Simulation summary

crystal  symmetry  system  experiment  theory  result
hcp Tc  P6₃/mmc, No. 194  ISPIN = 1  Tc (P63/mmc): volume 14.30 Å³/atom (diffraction)  r²SCAN  volume per atom 14 Å³/atom
SmGa₂  P6/mmm, No. 191  -  -  r²SCAN  product of resistivity and electron mean free path along the least favourable axis 18.6 ×10⁻¹⁶ Ω m²